Computed values

- SrCsI3 in Pnma: HSE calculated energy gap 4.56 eV
- AuLiCsSb in R3m: HSE calculated energy gap 0.00 eV
- Sn2SrSb2 in R-3m: GGA-PBEsol calculated energy gap 0.00 eV
- Ag2Zn2ThSiO12As2 in C2/c: HSE calculated energy gap 3.26 eV
- Sn2HgMgP4 in I-4: HSE calculated energy gap 1.35 eV
- C18H18Cu3N18Na2O6 in P-1: HSE calculated energy gap 2.15 eV
- InRh3 in I4/mmm: HSE calculated energy gap 0.00 eV
- Bi2Ti3HfP2 in P3m1: HSE calculated energy gap 0.00 eV
- AlRuTi4N2 in P-6m2: HISS calculated energy gap 0.00 eV
- Ru2CoV in P4/mmm: HSE calculated energy gap 0.00 eV
- SrLiSb in Pnma: r²SCAN+rVV10 calculated energy gap 1.00 eV
- PtAgLa2O6 in C2/m: HSE calculated energy gap 1.37 eV
- (001)-oriented orthorhombic perovskite RuCaO3 surface, film 7.9 angstroms in thickness: HSEsol calculated energy gap 0.00 eV [observed: bulk RuCaO3 (Pnma): band gap = 0 eV (a metal, no gap)]
- V2GaO5 in P-1: r²SCAN calculated energy gap 0.10 eV
- AgAu4Ga in Imma: HSE calculated energy gap 0.00 eV
- ZrHfFeS5 in P2_1/c: HSE06+D3 calculated energy gap 0.90 eV